First-principles data

* tetragonal Ta5MoSi2 (P-4m2, no. 115): PBEsol+DMFT electronic heat capacity coefficient γ 18.584 mJ/(mol K²)
* Ag2ScCl7 (P-1): a learned potential, harmonic, at constant volume, without any electrons' part, on a structure that the potential relaxed and DFT didn't harmonic heat capacity at 298 K by a learned potential 233 J/(mol K)
* monoclinic Y5GaSe5 (C2/m, no. 12): r²SCAN+rVV10 energy above hull 43 meV/atom, cohesive energy 5.39 eV/atom, states at Fermi level 0.11 per eV per atom, unenhanced Sommerfeld coefficient 3.0 mJ/(mol K²), density 5.23 g/cm³
* orthorhombic Li2BaSi (Pmmn, no. 59): r²SCAN energy above hull 0.0 meV/atom, cohesive energy 2.81 eV/atom, states at Fermi level 0.08 per eV per atom, unenhanced Sommerfeld coefficient 0.76 mJ/(mol K²), density 3.01 g/cm³; vs experiment: density 2.99 g/cm³ (X-ray density)
* monoclinic TaPd2Te3 (P21/m, no. 11): r²SCAN+rVV10 energy above hull 12 meV/atom, cohesive energy 4.55 eV/atom, states at Fermi level 0.36 per eV per atom, unenhanced Sommerfeld coefficient 5.04 mJ/(mol K²), density 8.74 g/cm³, formation energy with spin-orbit coupling -0.419 eV/atom
* tetragonal TiCo2Pt (P4/mmm, no. 123), -0.75% (001) biaxial strain: PBEsol+DMFT electronic heat capacity coefficient γ 15.700 mJ/(mol K²)
* monoclinic Fe2Al9 (P21/c, no. 14): PBEsol+DMFT at 600 K with a fixed double counting magnetic ions' share of the states at the poorer edge of the gap by DMFT, taken as 0 if there is no gap or a wide band sets it 0.00 %, electronic heat capacity coefficient by DMFT 17.1 mJ/(mol K²)
* MnP-type FeAs (Pnma, no. 62): r²SCAN vibrational entropy (50 K) 2.6 J/(mol K), vibrational entropy (100 K) 14.2 J/(mol K), vibrational entropy (200 K) 38.4 J/(mol K), vibrational entropy (298 K) 55.8 J/(mol K), vibrational entropy (600 K) 89.2 J/(mol K), vibrational entropy (1000 K) 114.4 J/(mol K); vs experiment: standard entropy 62.5 J/(mol K) (westerveldite, 298.15 K)
* Dy2Cu2In (P4/mbm): r²SCAN energy above hull 0.0 meV/atom, states at Fermi level 0.74 per eV per atom, unenhanced Sommerfeld coefficient 8.75 mJ/(mol K²), density 9.08 g/cm³
* cubic NiAgIn (F-43m, no. 216): PBEsol+DMFT electronic heat capacity coefficient γ 4.563 mJ/(mol K²)
* Rb3CuAu2Cl9 (P-3m1): r²SCAN+rVV10 energy above hull 27 meV/atom, cohesive energy 3.03 eV/atom, states at Fermi level 0.18 per eV per atom, unenhanced Sommerfeld coefficient 6.3 mJ/(mol K²), density 4.65 g/cm³, formation energy with spin-orbit coupling -1.297 eV/atom
* trigonal TbH3 (P-3c1, no. 165): r²SCAN energy above hull 0.0 meV/atom, states at Fermi level 0.004 per eV per atom, unenhanced Sommerfeld coefficient 0.036 mJ/(mol K²), density 6.94 g/cm³; vs experiment: TbH3 (hexagonal, P-3c1): density 6.81 g/cm³
* cubic HfFe11Co4Be32 (F-43m, no. 216), double counting: fixed, bands: r2scan, kelvin: 600: r²SCAN+DMFT at 600 K with a fixed double counting magnetic ions' share of the states at the poorer edge of the gap by DMFT, taken as 0 if there is no gap or a wide band sets it 0.00 %, electronic heat capacity coefficient by DMFT 230 mJ/(mol K²)
* monoclinic CuTi2Sb2P (Cm, no. 8): PBEsol+DMFT electronic heat capacity coefficient γ 9.282 mJ/(mol K²)
* orthorhombic IrPdSi (Pnma, no. 62): r²SCAN energy above hull 21 meV/atom, cohesive energy 5.92 eV/atom, states at Fermi level 0.53 per eV per atom, unenhanced Sommerfeld coefficient 3.72 mJ/(mol K²), density 12.79 g/cm³, formation energy with spin-orbit coupling -0.609 eV/atom
* B2 TiRu: PBEsol+DMFT electronic heat capacity coefficient γ 1.288 mJ/(mol K²)
* tetragonal YZr2Zn (P4mm, no. 99): r²SCAN energy above hull 80 meV/atom, cohesive energy 4.36 eV/atom, states at Fermi level 0.84 per eV per atom, unenhanced Sommerfeld coefficient 7.92 mJ/(mol K²), density 6.04 g/cm³
* Ti4CoSe8 (C2/m), on the lattice of Ti4CoS8: PBEsol+DMFT electronic heat capacity coefficient γ 24.41 mJ/(mol K²)
* rhombohedral Cu6Ga (R-3, no. 148): r²SCAN energy above hull 64 meV/atom, cohesive energy 3.74 eV/atom, states at Fermi level 0.31 per eV per atom, unenhanced Sommerfeld coefficient 5.11 mJ/(mol K²), density 8.97 g/cm³
* monoclinic La2Zr3Ge4 (P21/c, no. 14): r²SCAN energy above hull 3 meV/atom, cohesive energy 5.43 eV/atom, states at Fermi level 0.61 per eV per atom, unenhanced Sommerfeld coefficient 12.87 mJ/(mol K²), density 6.89 g/cm³
* A15 V3Ni: PBEsol+DMFT electronic heat capacity coefficient γ 18.360 mJ/(mol K²)
* Ti2TaNbTe2 (P4mm): PBEsol+DMFT electronic heat capacity coefficient γ 12.336 mJ/(mol K²)
* tetragonal U2RhC2 (I4/mmm, no. 139): r²SCAN energy above hull 0.0 meV/atom, cohesive energy 6.75 eV/atom, states at Fermi level 0.71 per eV per atom, unenhanced Sommerfeld coefficient 8.40 mJ/(mol K²), density 13.17 g/cm³, formation energy with spin-orbit coupling -0.496 eV/atom; vs experiment: Sommerfeld coefficient 160 mJ/(mol K²) (in the antiferromagnetic state, by specific heat, on a polycrystal)
* tetragonal Fe2CoSi (P4mm, no. 99): r²SCAN energy above hull 102 meV/atom, cohesive energy 4.91 eV/atom, states at Fermi level 0.28 per eV per atom, unenhanced Sommerfeld coefficient 2.60 mJ/(mol K²), density 7.53 g/cm³